Simulation summary

## Pd-Cu-Au compound Pd3Cu2Au2 [No. 12]
DFT-r2SCAN results
remark: metallic, and in good metals electrons carry most of the heat
K/μ: 3.90
longitudinal sound velocity vL: 4.10 km s⁻¹
transverse sound velocity: 1.79 km s⁻¹
average acoustic velocity: 2.02 km s⁻¹
Debye temperature (ΘD): 246 K
minimum lattice thermal conductivity: 0.71 W/mK

## CaYAuTe2Se [No. 63]
r²SCAN+rVV10 results
elastic constant C44: 14.8 GPa
elastic constant C55: 20.6 GPa
elastic constant C66: 20.5 GPa

## bismuth gallium oxide BiGaO3 [No. 8], external pressure of 6 GPa
DFT-r2SCAN results
mean atomic volume: 12 Å³/atom

## Mg6BeSe3Te4 [No. 160]
DFT-HSE06 results
formation energy: -1.1 eV per atom

## Mg4In4Ga [I4/mmm]
DFT-r2SCAN results
imaginary part of the interband dielectric function at 3 eV: 5.2
imaginary part of the interband dielectric function at 5 eV: 0.98

## monoclinic hafnium(IV) oxide [No. 14], Ni substituting for Hf
r²SCAN with HSE06 band edges results
number of unpaired electrons in the +2 charge state: 0.00
number of unpaired electrons in the 0 charge state: 0.00
number of unpaired electrons in the -1 charge state: 1
number of unpaired electrons in the -2 charge state: 2
number of unpaired electrons in the -4 charge state: 0.00

## Mn-Ir-Al compound MnIr2Al3 [No. 123]
DFT-PBEsol results
formation energy: -0.7 eV per atom

## barium lutetium sulfide BaLu2S4 [No. 62]
DFT-r2SCAN results
mean atomic volume: 25 Å³/atom
experiment: volume 24.44 Å³/atom (293 K, diffraction)

## Chevrel-phase YbMo6S8
DFT-r2SCAN results
elastic constant C11: 97.0 GPa
elastic constant C12: 53.5 GPa
elastic constant C13: 52.1 GPa
elastic constant C33: 212 GPa
elastic constant C44: 39.2 GPa
elastic constant C14: 8.0 GPa

## K3Mn2Cl9 [C2/c]
r²SCAN+U+rVV10 results
nearest-neighbour bond length d(Mn–Cl): 2.26 Å
nearest-neighbour bond length d(K–Cl): 3.15 Å

## potassium rhodium telluride KRhTe2 [No. 166]
r²SCAN+rVV10 results
computed band-gap energy: 0.7 eV

## SbS2 [No. 4]
r²SCAN+rVV10 results
Sb 5s orbital occupancy per atom: 1.8
occupied Sb 5s band center relative to the valence band maximum: -8.31 eV
Sb 5p orbital occupancy per atom: 2.4
S 3p orbital occupancy per atom: 4.5
occupied S 3p band center relative to the valence band maximum: -3.04 eV

## Ga3SbNAs3 [No. 25], constrained to the Ga3AlNAs3 lattice
DFT-PBEsol results
min. optical phonon freq. at Γ (imag. as negative): -61.61 cm-1

## Ti3TeS8 [No. 166]
r²SCAN+rVV10 results
titanium electric field gradient (Vzz): 1.23 ×10²¹ V/m²
η of the EFG at Ti: 0.71
size of the Ti NMR quadrupolar coupling CQ: 7.36 MHz
highest Ti NQR frequency: 1.49 MHz
tellurium electric field gradient (Vzz): -5.86 ×10²¹ V/m²
η of the EFG at Te: 0.00

## BaMg2Al2N4 [Cm]
DFT-HSE06 results
clamped-ion dielectric permittivity ε(∞): 4.99
refractive index n: 2.23
birefringence δ: 0.062
normal-incidence reflectance below the band gap: 0.146
electronic contribution to the polarizability: 15.7 Å³ per formula unit

## silver cobalt rhodium fluoride AgCoRhF6 [No. 149]
r²SCAN+U results
Ag-projected mean phonon frequency: 89 cm-1
Co-projected mean phonon frequency: 209 cm-1
Rh-projected mean phonon frequency: 250 cm-1
F-projected mean phonon frequency: 308 cm-1

## calcium yttrium oxoborate [No. 8]
DFT-HSE06 results
computed minimum vertical gap between the valence and conduction bands: 6.25 eV
computed E_gap with SO coupling: 6.25 eV

## cubic beryllium sulfide (110)/cubic lithium zinc nitride (110) heterointerface
r²SCAN+rVV10 with HSE06 band edges results
valence band step from LiZnN to BeS: -0.450 eV
conduction band step from LiZnN to BeS: 1.73 eV

## Ag2HgGeTe4 [No. 82], (001) plane strained biaxially by -1.5%
SG4 results
remark: without LO-TO splitting
ω_max(Γ): 212 cm-1

## Al2Se2S [No. 109], 600 K
r²SCAN+rVV10 results
phonon frequency at which cumulative κ_lat reaches 50% of the total: 33 cm-1
phonon frequency at which cumulative κ_lat reaches 90% of the total: 121 cm-1

## Mg-Ti-Au-Cu compound MgTiAuCu [No. 216]
EAM (force field) results
mean atomic volume: 17 Å³/atom

## Pb5GeSe3S3 [No. 123]
DFT-r2SCAN results
conduction-band effective mass: 0.18 mₑ

## Nb-V-W compound NbVW2 [No. 216]
DFT-r2SCAN results
mean atomic volume: 16 Å³/atom

## zirconium nickel tin antimonide Zr15Ni16Sn14Sb2 [No. 121]
DFT-r2SCAN results
computed band-gap energy: 0.0 eV